HfVS2Te2 (P-3m1) (on the lattice of HfSnS2Te2) was studied in rVV10, where its lowest optical phonon at the zone centre (negative if imaginary) equals -117.0 cm⁻¹.
Holes in Sr3In4Pb (Cmcm) was studied in HSE06 with spin–orbit coupling, where its highest power factor over relaxation time (300 K) equals 1.1 ×10¹⁰ W/(m K² s), its highest power factor over relaxation time (600 K) equals 2.6 ×10¹⁰ W/(m K² s) and its highest power factor over relaxation time (900 K) equals 3.9 ×10¹⁰ W/(m K² s).
Within r2SCAN+U, FeWP₂O₈ (P2₁/m) is found to have a mean Bader charge (Fe) of 1.55 e, a mean Bader charge (W) of 2.60 e, a mean Bader charge (P) of 3.87 e and a mean Bader charge (O) of -1.49 e.
CuPt₄Y₂P₃ (P4̄m2) was studied in DFT-r2SCAN, where its resistivity times mean free path along worst axis equals 36.6 ×10⁻¹⁶ Ω m².
P4/mbm Hf3Ge2(100) on Pnma GeS(100), fit 3 was studied in r2SCAN+rVV10 with HSE06 band edges (remark: this method failed a lab check: a barrier's change between two metals on one substrate), where its electron barrier equals 0.643 eV and its hole barrier equals 1.05 eV.
the Rh₃Ca₂O₈ (311̄) surface (C2/m) (2 O termination above Rh) was studied in DFT-r2SCAN, where its moment within spheres of topmost atoms (Rh) equals 0.58 μB.
Pd₂NiTi (P4/mmm) (P = 9 GPa) was studied in DFT-r2SCAN (remark: without LO-TO splitting), where its highest zone-center phonon frequency equals 252 cm-1.
Within r2SCAN+U, SrZnMn(PO4)2 (P-1) is found to have an electrons per atom (filled shells, O 2p) of 5.1 and a band centre from the valence band top (filled shells, O 2p) of -3.74 eV.
Within r2SCAN+rVV10, Pr₆Cs₄C₂I₁₃ (I4₁/amd) is found to have a volume of 40.9 Å³/atom.
Within PBEsol+U, FeCa₄O₅ (C2/m) is found to have an electronic permittivity of 4.18, a lowest optical vibration of 99 cm⁻¹, a highest vibration at Γ, with the longitudinal shift of 582 cm⁻¹ and a polar coupling factor 1/ε∞ − 1/ε0 of 0.193.
Within optB88-vdW, GaTi₂N (R3m) is found to have a density of states within about 0.2 eV of the Fermi level of 0.488 states/eV per atom and a mean Fermi velocity of 3.130 10⁵ m/s.
Within DFT-r2SCAN, SnPd₃ (Fm3̄m) is found to have a volume of 16.1 Å³/atom. When SnPd3 (Pm-3m) is measured, the volume is 15.71 Å³/atom (diffraction).
Within r2SCAN+rVV10, Au(100) [Fm3̄m] with a TmIn₃(100) [Pm3̄m] overlayer is found to have a work of separation of 2.69 J/m², a shortest distance across of 2.70 Å and a contact potential of -1.56 eV.
Fe₅Nb₂GeB₂ (P4/mbm) was studied in DFT-r2SCAN, where its states at the Fermi level per eV per atom of its element (Nb 4d) equals 0.33, its states at the Fermi level per eV per atom of its element (Fe 3d) equals 0.60, its states at the Fermi level per eV per atom of its element (Ge 4s) equals 0.008, its states at the Fermi level per eV per atom of its element (Ge 4p) equals 0.050 and its states at the Fermi level per eV per atom of its element (B 2p) equals 0.073.
Within PET-OMAD-S (machine-learned potential), Li4HgP2 (R-3m) is found to have a lowest optical phonon at the zone centre (negative if imaginary) of 46.17 cm⁻¹, a mean lattice thermal conductivity at 300 K of 4.436 W/(m K), a lattice thermal conductivity across the c axis at 300 K of 4.239 W/(m K), a lattice thermal conductivity along the c axis at 300 K of 4.831 W/(m K) and a mean lattice thermal conductivity at 300 K with a single isotope of each element of 4.494 W/(m K).
Ta2Co (I4/mcm) (+2% biaxial strain in the (110) plane, other dimensions held) was studied in EAM (force field) (remark: without LO-TO splitting), where its highest zone-center phonon frequency equals 278 cm-1.
SnInNi₃Se₂ (R3̄m) was studied in DFT-r2SCAN, where its field gradient Vzz (Ni) equals 2.22 ×10²¹ V/m², its field gradient's asymmetry (Ni) equals 0.47, its quadrupole coupling size (Ni) equals 8.71 MHz, its highest NQR line (Ni) equals 4.51 MHz, its field gradient Vzz (In) equals -21.0 ×10²¹ V/m² and its field gradient's asymmetry (In) equals 0.00.
TiRu (Cmmm) was studied in SG4, where its volume equals 14.3 Å³/atom. In experiments on TiRu (Pm-3m), the volume is 14.47 Å³/atom (diffraction).
Within r2SCAN+rVV10 with HSE06 band edges, Pm-3m MgAu(110) on F-43m ZnTe(110) (remark: this method failed a lab check: a barrier's change between two metals on one substrate) is found to have an electron barrier of 1.10 eV and a hole barrier of 0.931 eV.
Within DFT-PBEsol, Nb₂TaN₄ (I4/mmm) is found to have a bulk modulus of 305 GPa.
Pt₅Y₂B (Cm) was studied in DFT-r2SCAN, where its elastic constant (C46) equals -9.4 GPa.
C₁₀H₁₀LiNO₃ (C2) was studied in DFT-HSE06, where its electronic permittivity equals 2.83, its refractive index equals 1.68, its birefringence equals 0.221, its reflectance below the gap equals 0.064 and its electronic polarisability equals 20.5 Å³ per formula unit.
Ga₂IrBa₂ (R3̄m) was studied in r2SCAN+rVV10, where its log moment slope with log volume equals 1.14 and its hydrostatic bulk modulus equals 22.5 GPa.
Within DFT-r2SCAN, the (02-21) surface of Fe3Al13 (R3c) (ending in Al over FeAl2, Al and Fe) is found to have a work function of 4.20 eV.